DFT results

formula; symmetry; system; experiment; theory; atomic volume [Å³ per atom]
ordered CaTa₀.₅Nb₀.₅O₂F; No. 28; -; -; r²SCAN; 12.7
PtRh3; P4/mmm; -; -; PET-OMat-S (machine-learned potential); 14.4
C2H8CdI2N4Se2; P21/c; -; -; rVV10; 16.2
SnCa₂O₄; No. 55; +3% (010) biaxial strain; unstrained SnCa2O4 (Pbam): volume = 13.02 Å³/atom (diffraction); MS-B86bl; 14.0